We ran r2SCAN with spin–orbit coupling on TaMnNiPt in No. 47 and found that its spin magnetization is 0.41 T. When Mn<sub>4</sub>FeGe<sub>3</sub> in No. 162 is calculated with r2SCAN with spin–orbit coupling, the spin magnetization is 1.58 T. Experimentally, Mn0.8Fe0.2Ge0.6 (alloy, P63/mcm) has a saturation moment per atom of 1.312 μB (Sucksmith balance). When ordered VTe<sub>0.5</sub>Se<sub>1.5</sub> in No. 6 is calculated with r2SCAN with spin–orbit coupling, the spin magnetization is 0.22 T. When Fe15Rh in Pm-3m is calculated with r2SCAN with spin–orbit coupling, the spin magnetization is 2.49 T. When Cr<sub>2</sub>CoNi<sub>9</sub> in No. 123 is calculated with r2SCAN with spin–orbit coupling, the spin magnetization is 1.12 T. When InVCl<sub>4</sub> in No. 15 is calculated with r2SCAN with spin–orbit coupling, the spin magnetization is 0.15 T. We ran r2SCAN with spin–orbit coupling on VFe<sub>3</sub>Co in No. 11 and found that its spin magnetization is 1.58 T. When Ni<sub>2</sub>Pt<sub>6</sub>Al in No. 12 is calculated with r2SCAN with spin–orbit coupling, the spin magnetization is 0.24 T. When Tl<sub>2</sub>SnVF<sub>6</sub> in No. 59 is calculated with r2SCAN with spin–orbit coupling, the spin magnetization is 0.19 T. We ran r2SCAN with spin–orbit coupling on MnNiRhPt in No. 47 and found that its spin magnetization is 0.28 T. When LaMgMnSi<sub>2</sub> in No. 119 is calculated with r2SCAN with spin–orbit coupling, the spin magnetization is 0.42 T. We ran r2SCAN with spin–orbit coupling on MgCoNi<sub>14</sub> in No. 38 and found that its spin magnetization is 0.76 T. We ran r2SCAN with spin–orbit coupling on ordered CoPtGe<sub>0.5</sub>Si<sub>0.5</sub> in No. 99 and found that its spin magnetization is 0.26 T. We ran r2SCAN with spin–orbit coupling on La<sub>3</sub>Co<sub>2</sub>Ge<sub>2</sub> in No. 71 and found that its spin magnetization is 0.15 T. When K<sub>4</sub>Mg<sub>3</sub>VF<sub>12</sub> in No. 229 is calculated with r2SCAN with spin–orbit coupling, the spin magnetization is 0.13 T. We ran r2SCAN with spin–orbit coupling on Ni<sub>2</sub>MnGa in No. 139 and found that its spin magnetization is 1.15 T. In the lab, Ni2MnGa (14M martensite) shows a saturation magnetisation of 0.603 T (nominal composition).